Experimental results

## ZnH6C5N8 (P3121, 120 atoms per cell, 195 K, diffraction)
Measured results
unit cell volume: 1639 Å³, or 13.66 Å³ per atom